Simulation summary

r²SCAN+rVV10 gives GaI3 (P21/c) a convex hull distance ΔE_hull of 0.0 meV atom⁻¹, an E_coh per atom of 2.39 eV per atom, a ρ of 4.65 g/cm^3 and a heat of formation with spin-orbit effects included of -0.531 eV per atom. When it is measured, the density is 4.5 g/cm³ (monoclinic, 298 K) and the formation enthalpy is -239 kJ/mol (at 298 K). When GaI3 (phase not stated) is measured, the cohesive energy is 2.15 eV per atom (heats of formation).
r2SCAN meta-GGA gives Ag3O (P-31m) an average self-force constant of Ag of 96 N/m and an average self-force constant of O of 90 N/m.